Computed values

r²SCAN run on MgIr4Al3 (No. 65) finished: ρ = 13.30 g cm⁻³, formation energy with respect to competing phases = -7 meV atom⁻¹, crystal binding energy relative to isolated atoms = 6.07 eV/atom, density of states at the Fermi level = 0.13 per eV per atom
PBEsol run on TaWMoN3 (P3m1), V substituting for W, 1 in 4 finished: cell parameter a = 2.871 angstrom, c-axis lattice parameter = 8.496 angstrom, average nearest-neighbor distance at the 6-coordinate dopant site = 2.142 angstrom, volume change per atom = -1.296 %
PBE run on LaGeO2N (No. 19) finished: ρ = 5.63 g cm⁻³, formation energy with respect to competing phases = 114 meV atom⁻¹, crystal binding energy relative to isolated atoms = 5.80 eV/atom
PBEsol, harmonic run on La2CuAuGa4 (Amm2) finished: minimum PBEsol ω_opt at Γ (< 0 if imaginary) = 62 1/cm, PBEsol maximum zone-center phonon frequency without the nonanalytic term = 229 1/cm, minimum phonon wavenumber over wave vectors that double the unit cell (DFT-PBEsol, negative when imaginary) = 15 1/cm, most negative imaginary-mode wavenumber calculated with the PBEsol functional (0 if none) = 0 1/cm, maximum phonon frequency (PBEsol) = 232 1/cm, average phonon frequency (PBEsol) = 126 1/cm
HSE06 run on Sr3GeO4(O2) (No. 111) finished: cell volume per atom = 16.1 A^3/atom
PBEsol run on baddeleyite-type TiO2 (P21/c) finished: Debye temperature (elastic) = 735.8 K; vs expt.: TiO2 (rutile, P42/mnm): Debye temperature = 781 K (from elastic constants, averaged acoustic velocities)
PBE run on LaCo2 (P6/mmm) finished: shear modulus = 32 GPa, Young's modulus (Y) = 86 GPa
r²SCAN run on IrRhPt2 (P3m1) finished: cell volume per atom = 14.7 A^3/atom
PBE run on PuB (I4/mmm) finished: ρ = 12.39 g cm⁻³, formation energy with respect to competing phases = 784 meV atom⁻¹, crystal binding energy relative to isolated atoms = 4.34 eV/atom, density of states at the Fermi level = 2.62 per eV per atom; vs expt.: PuB (cubic, Fm-3m): density = 13.94 g/cm³ (theoretical density)
r²SCAN run on CuGaSi2As4 (Pmn21) finished: formation energy per atom = -0.18 eV/atom
r²SCAN run on BaCo4S4 (No. 65) finished: computed band gap = 0.00 eV
PBE+D3(BJ) run on HfS3 (No. 11), 2D form, 3 layers thick finished: cleavage energy E_cl = 0.42 J m⁻²
PBE run on Au4Al (P213) finished: formation energy per atom = -0.22 eV/atom
PBEsol run on rhombohedral KNbO3 (R3m) finished: cell parameter a = 5.657 angstrom, c-axis lattice parameter = 6.946 angstrom, ρ = 4.659 g cm⁻³, average nearest-neighbor distance = 2.072 angstrom, minimum first-shell distance around O = 1.902 angstrom, longest O–X distance (X = first-shell neighbor) = 2.111 angstrom; vs expt.: KNbO3 (rhombic, Amm2): density = 4.64 g/cm³
PET-OMAD-S (machine-learned potential) run on GaBP2 (No. 115) finished: cell volume per atom = 15.4 A^3/atom
r²SCAN run on TiRuSi (P-62m) finished: cell volume per atom = 14.2 A^3/atom; vs expt.: TiRuSi (Ima2): volume = 14.16 Å³/atom (diffraction)
anisotropic Eliashberg theory in PBEsol run on Sc3GaO (No. 221) finished: superconducting critical temperature T_c (anisotropic Migdal–Eliashberg) = 0.0 K
vdW-DF3-opt2 run on ZrSnTe (No. 129) finished: formation energy per atom = -0.73 eV/atom
PBE run on HfNiSi (No. 62) finished: ρ = 9.98 g cm⁻³, formation energy with respect to competing phases = -47 meV atom⁻¹, crystal binding energy relative to isolated atoms = 6.13 eV/atom, density of states at the Fermi level = 0.15 per eV per atom
PBEsol run on RbZr3C2O2 (No. 156), wavelength: 633, thickness: 10 finished: minimum ħω_p over polarizations = 0.13 eV, photon-energy span of the optically clear window above the lowest-lying plasmon mode = 0.09 eV, reflectance at 633 nm = 38 %, localised surface plasmon Q factor (−ε_1/ε_2) for 633 nm light = 0.00, CIELAB L* = 56, a* value = 16
r²SCAN run on NaF (No. 194) finished: magnetic moment = 0.00 μB/atom
optB86b-vdW run on YOBr (P4/nmm) finished: exfoliation energy per unit area = 19.7 meV/Å^2
r2SCAN+rVV10 run on Si2P6O3F2 (No. 3) finished: formation energy per atom = -1.66 eV/atom
PBEsol run on CsK3Cl4 (No. 221) finished: average electron effective mass = 0.44 m_e